Sodium (Na)
First ionisation energy: 5.14 eV

Iron (Fe)
First ionisation energy: 7.90 eV